Cs2Rb3H5 in C2/m
functional: r²SCAN+rVV10
NN Rb–H separation: 2.72 Å
NN Cs–H separation: 3.16 Å

AuCu3-type LaPd3
functional: r²SCAN+rVV10
formation energy: -0.82 eV per atom

Sc2Ag3Zn4 in P-3m1
functional: DFT (r2SCAN)
principal component of the electric field gradient at the scandium site: -0.12 ×10²¹ V/m²
scandium electric field gradient (EFG) asymmetry parameter: 0.00
magnitude of C_Q(Sc): 0.635 MHz
highest nuclear quadrupole resonance frequency of scandium: 0.136 MHz

BaSn2O3 in C2/c
functional: r²SCAN + spin-orbit coupling
ratio of electrical conductivity to relaxation time at 900 K without doping: 0.0034 ×10¹⁸ per Ω m s

fairfieldite (Ca2Mn(PO4)2·2H2O)
functional: r²SCAN+U
C24: 4.8 GPa
C25: 3.6 GPa
C26: 17.2 GPa
C34: -8.3 GPa
C35: 1.0 GPa
C36: 1.9 GPa

Ta-Ni compound TaNi3 in Pmmn, +2% [100] uniaxial strain
functional: hybrid DFT (HSE06)
average DOS within approximately ±0.2 eV of the Fermi level: 0.343 states/eV per atom

titanium tantalum phosphide (Ti2TaP) in Cmcm
functional: hybrid DFT (HSE06)
compression modulus: 191 GPa

Sr-Zn compound SrZn3 in Pmmn
functional: DFT (r2SCAN)
NN Zn–Zn separation: 2.57 Å
NN Sr–Zn separation: 3.32 Å

CuGa3As2Se2 in P-4m2
functional: HSE06 + spin-orbit coupling
ratio of electrical conductivity to relaxation time at 600 K without doping: 0.00044 ×10¹⁸ per Ω m s
ratio of electrical conductivity to relaxation time at 900 K without doping: 0.017 ×10¹⁸ per Ω m s

barium disilicide in P4_332, at p = 1.5 GPa
functional: vdW-DF3-opt2
cell volume per atom: 24.6 Å³ per atom
experimental value: BaSi2 (P-3m1) at ambient pressure: volume = 25.20 Å³/atom (diffraction)

silver nickel chromium selenide (Ag2NiCr2Se6) in C2/m
functional: DFT (r2SCAN)
C11: 117 GPa
C12: 45.7 GPa
C13: 46.6 GPa
C22: 108 GPa
C23: 40.6 GPa
C33: 81.6 GPa

cubic Pt (111) on top of orthorhombic Al4CO4 (110)
functional: r²SCAN+rVV10
minimum interfacial distance: 2.04 Å
interface dipole Δ: 0.194 eV